rock-salt BaO (space group Fm-3m) was studied in PET-OMAD-S (machine-learned potential) (remark: without LO-TO splitting), where its highest Γ-point phonon frequency equals 85 cm-1. Experiment gives BaO (Fm-3m) a highest zone-centre phonon of 146 cm⁻¹ (infrared TO mode). Ta-doped WS2 (10^19.2 cm⁻³) grown at 700 °C with an anion share of 0 was studied in VASP (PBEsol with hybrid band edges) (remark: in holes, at the solubility limit), where its doping limit in cm⁻³ (log10) equals 19.70. Within DFT (r2SCAN), SiGe (space group Cm, monoclinic) is found to have a computed widest DOS gap near the Fermi level E_F of 0.826 eV and a computed energy gap between occupied and unoccupied states of 0.826 eV. Experimentally, Si0.5Ge0.5 (alloy, amorphous) has an optical gap of 1.45 eV (film, hydrogenated a-Si,Ge:H, about 50 at.% Ge, glow discharge, Tauc plot). Ba2Cd3Bi4 (space group Cmce) was studied in r2SCAN+rVV10, where its computed band gap equals 0.0 eV. Within DFT (r2SCAN), InHgMg (space group I4mm, tetragonal) is found to have a ρ of 8.32 g/cm³, an E_coh of 1.65 eV/atom and a DOS at E_F of 0.33 per eV per atom. Nb4C3 (space group R-3m, rhombohedral) was studied in DFT (PBE), where its net spin moment equals 0.0 Bohr magnetons per atom. Within DFT (PBE), Sc5Cu4O10 (space group C2/m, monoclinic) is found to have a maximum magnetic moment on an individual atom of 0.19 Bohr magnetons, a saturation magnetisation μ_0M_s of 0.04 T, an abs((N_↑ − N_↓)/(N_↑ + N_↓)) at E_F of 98 % and an energy gain of the FM state over the most stable alternative spin configuration of 3 meV per magnetic atom. Within DFT (PBEsol), Mo3Ta2 (space group R-3m, rhombohedral) is found to have a cell volume per atom of 16 A^3/atom. Within DFT (LDA), the (010) surface plane of SnBaS2 (space group P2_1/c, monoclinic) (5.9 Å film) is found to have a surface energy of 0.3 J/m2. Within DFT (r2SCAN), OsV3Pa2 (space group R-3m, rhombohedral) is found to have a computed band gap of 0.0 eV. Within Boltzmann equation in PET-OMat, on a structure that the potential relaxed and DFT didn't, SrZr(BO3)2 (space group R-3) (temperature: 300) is found to have a relative coherence contribution to the lattice thermal conductivity at 300 K (BTE, machine-learned potential) of 8 %, a four-phonon scattering fraction for heat-carrying phonons at 300 K (BTE, MLIP) of 9 % and a phonon mean-free-path at a normalised accumulated thermal conductivity of 0.5 at 300 K (Peierls–Boltzmann equation, ML interatomic potential) of 19.4 nm. Within PET-OMat-S (machine-learned potential), Ca2PI (space group R-3m) (at 8 GPa) is found to have a cell volume per atom of 25 A^3/atom. Experimentally, Ca2PI (R-3m) at ambient pressure has a volume of 29.75 Å³/atom (diffraction).